DFT results

Compound	Symmetry	System	measured	Functional	Remark	Result
UIr2B2C	No. 139	-	-	r2SCAN meta-GGA	-	largest local moment 1.98 μ_B; magnetisation μ0M 0.31 T; magnitude of the spin polarization at the Fermi level 61 %; energy advantage of parallel spin alignment over the best alternative arrangement 5 meV per magnetic atom
MoCoB	No. 189	-	-	r2SCAN meta-GGA	-	mass per unit volume 8.99 g/cc; ΔE vs. competing phases 79 meV per atom; E_coh 5.82 eV per atom; density of states at the Fermi level 0.56 per eV per atom
Al3CrO6	No. 148	-	-	r²SCAN+U	-	mass per unit volume 4.31 g/cc; ΔE vs. competing phases 18 meV per atom
BaSrSb4O12	No. 10	+1.5% [100] uniaxial strain	-	vdW-DF2	doubtful	directionally averaged hole effective mass (harmonic mean) 3.073 m0
BaPdSnBi	Cmcm	-	-	r²SCAN+rVV10	-	volume per atom 29.0 Å³/atom
rock-salt TiN	-	-	volume = 9.51 Å³/atom (diffraction)	DFT (PBEsol)	-	volume per atom 9.3 Å³/atom
CuFeO(AsO4)	No. 15	-	-	r²SCAN+rVV10	-	max. AM spin splitting 0.31 eV; average altermagnetic spin splitting 0.078 eV; altermagnetic (AM) stabilisation energy ΔE = min(E_non-AM) − min(EAM) 13.6 meV per magnetic atom
Cs2NiCl5	P4/mmm	transition: Néel	-	PBE force theorem	-	force-theorem Weiss temperature -188 K; energy width of the spin-wave dispersion within the force-theorem approach 305 meV; magnon velocity from the magnetic force theorem 226.5 km/s
Y2Ni17	No. 12	-	-	DFT (PBE)	-	shear modulus G 69 GPa; Young modulus 182 GPa
NO2Cl	No. 4	-	-	optB86b-vdW	-	ΔE vs. competing phases 31 meV per atom
TiTaRu2	Fm-3m	-	-	anisotropic Eliashberg theory in r²SCAN	-	Tc (anisotropic Eliashberg, r2SCAN) 7.6 K
LuSe3	P4/nmm	-	-	r²SCAN+rVV10	-	enthalpy of formation -1.27 eV per atom
rock-salt LaSb	Fm-3m	-	volume = 34.35 Å³/atom (diffraction)	DFT (PBE)	-	volume per atom 35.1 Å³/atom
zinc-blende AlSb	-	-	density = 4.26 g/cm³ (300 K), a = 6.136 Å (sphalerite, 298 K)	DFT (PBEsol)	-	mass per unit volume 4.236 g/cc; ⟨dNN⟩ 2.665 angstrom; a-axis length 6.156 angstrom; average distance from the Sb site to its 4 nearest neighbors 2.665 angstrom
BaCu3O4	No. 123	-	BaCu3O4 (Cmmm): volume = 14.97 Å³/atom (diffraction)	r2SCAN meta-GGA	-	volume per atom 14.9 Å³/atom
BaPbO2	No. 43	-	-	r2SCAN meta-GGA	-	magnetic moment per atom 0.00 μB per atom
fluorite CdF2	Fm-3m	-3% uniaxial strain along [001], other dimensions held	unstrained CdF2 (cubic fluorite, Fm-3m): band gap = 8.0 eV	HSE06@PBE	-	computed energy band gap 5.22 eV
Fe3Co4Si	No. 229	-	-	r2SCAN meta-GGA	-	largest local moment 3.10 μ_B; magnetisation μ0M 2.02 T; magnitude of the spin polarization at the Fermi level 8 %; energy advantage of parallel spin alignment over the best alternative arrangement 197 meV per magnetic atom
Mg2C2AsN3	No. 5	-	-	optB86b-vdW	-	volume per atom 19.5 Å³/atom
Ta5B12	No. 71	spin-unpolarized	-	DFT (PBE)	-	volume per atom 9.5 Å³/atom
ThHfO4	C2/c	-	-	HSE06 hybrid DFT	-	computed smallest direct gap 6.53 eV
Ba2BeN2	No. 139	-	-	DFT (PBEsol)	doubtful	average electron effective mass 0.45 m0
GeBrCl	No. 7	-	-	optB86b-vdW	-	volume per atom 28.0 Å³/atom
Ta4NiSi	P4/mcc	-	-	r2SCAN meta-GGA	-	magnetic moment per atom 0.00 μB per atom
Al4AsP3	No. 215	-	-	DFT (PBEsol)	-	mass per unit volume 2.722 g/cc; ⟨dNN⟩ 2.384 angstrom; a-axis length 5.520 angstrom; mean nearest-neighbour (NN) distance of phosphorus for a coordination number of 4 2.377 angstrom; mean nearest-neighbour (NN) distance of arsenic for a coordination number of 4 2.430 angstrom
Sc2InAlN4	R3m	-	-	DFT (PBE)	-	average electron effective mass 0.44 m0
AlBNP	No. 156	at a pressure of 8 GPa	-	r2SCAN meta-GGA	-	computed smallest direct gap 1.749 eV
Nb4ZnGaC2	No. 187	-	-	r2SCAN meta-GGA	-	magnetic moment per atom 0.00 μB per atom
wurtzite GaN	P63mc	at 8 GPa	GaN (P63mc) at ambient pressure: volume = 11.52 Å³/atom (diffraction)	GFN1-xTB (tight binding)	-	volume per atom 12.1 Å³/atom
SrW2P2	No. 139	-	-	r2SCAN meta-GGA	-	mass per unit volume 8.66 g/cc; ΔE vs. competing phases 135 meV per atom; E_coh 5.44 eV per atom; density of states at the Fermi level 0.44 per eV per atom
Na8Te3F2	No. 119	-	-	r2SCAN meta-GGA	-	magnetic moment per atom 0.00 μB per atom
LiAgO2	No. 44	-	-	HSE06 hybrid DFT	-	computed energy band gap 2.01 eV